{"compound": "TlLa2MnS5 (thallium lanthanum manganese sulfide)", "space_group": "I4/mcm, #140", "method": "r2SCAN meta-GGA", "calculated VBM–CBM gap [eV]": 0.00}
{"compound": "Cu2Ga2Te3S", "space_group": "Fmm2", "method": "r2SCAN+rVV10", "calculated VBM–CBM gap [eV]": 0.09}
{"compound": "naphthalene (C10H8)", "method": "HSE06 hybrid DFT", "calculated VBM–CBM gap [eV]": 3.83, "expt.": "band gap 5.5 eV (upper end of the quoted range of measured gaps)"}
{"compound": "ZnAl2S4 (zinc aluminum sulfide)", "space_group": "I-42m, #121", "method": "DD-RSH-CAM with spin-orbit coupling", "calculated VBM–CBM gap [eV]": 4.74, "expt.": "ZnAl2S4 (Fd-3m): band gap 3.5 eV (single crystal, 300 K, optical absorption edge)"}